The first ionization potential of barium (Ba) is 5.21 eV.

For arsenic (As), the first ionization potential is 9.79 eV.

The first ionization potential of the scandium (Sc) atom is 6.56 eV.

Tables give the first ionization potential of phosphorus (P) as 10.49 eV.

What is the first ionization potential of gallium (Ga)? It is 6.00 eV.

Tables give the first ionization potential of americium (Am) as 5.97 eV.

In the gas phase, titanium (Ti) has a first ionization potential of 6.83 eV as a free atom.

The first ionization potential of rhenium (Re) is 7.83 eV.

The measured first ionization potential of Es is 6.37 eV.

The measured first ionization potential of fluorine (F) is 17.42 eV.